Pm has an ionization potential of 5.58 eV.

The ionization potential of Sm is 5.64 eV.

In the gas phase, Eu has an ionization potential of 5.67 eV as a free atom.

For Gd, the ionization potential is 6.15 eV.